Computed values

Q: What does r2SCAN+U give for triclinic Cu₃Mn(SeO₃)₄ (P-1)?
A: The bulk modulus B is 65 GPa.

Q: What does r2SCAN meta-GGA give for orthorhombic Mo₃CoB₃ (Cmcm)?
A: The bulk modulus B is 328 GPa.

Q: What does r2SCAN meta-GGA give for cubic YAgZn₂ (Fm-3m)?
A: The bulk modulus B is 83 GPa.

Q: What does r2SCAN meta-GGA give for cubic CoNiP (F-43m)?
A: The bulk modulus B is 201 GPa.

Q: What does r2SCAN+U give for monoclinic Cu₂MgMn₂O₆ (C2/m)?
A: The bulk modulus B is 129 GPa.

Task: estimate the r2SCAN+rVV10 result for cubic Sr₄SiAs₄ (P-43n).
Answer: bulk modulus B 49 GPa

Q: What does PET-OMat-S (machine-learned potential) give for Ir3Ni2 (C2/m)?
A: The bulk modulus B is 272 GPa.

Experiment gives Bi2S3 (Pnma) a bulk modulus of 38.9 GPa (powder, pressure-volume equation of state).
Task: estimate the vdW-DF3-opt2 result for bismuthinite (bismuth sulfide).
Answer: bulk modulus B 39 GPa

Q: What does r2SCAN meta-GGA give for monoclinic ordered Zr₀.₅Ti₂.₅N₂ (C2/m)?
A: The bulk modulus B is 212 GPa.

Q: What does r2SCAN meta-GGA give for tetragonal NiRh₄Ga₅ (P4/mmm)?
A: The bulk modulus B is 203 GPa.

Q: What does r2SCAN meta-GGA give for antiperovskite Co3SnC (Pm-3m)?
A: The bulk modulus B is 222 GPa.

Q: What does DFT (PBEsol) give for rhombohedral TiSn₃S₆Se₂ (R-3m)?
A: The bulk modulus B is 40 GPa.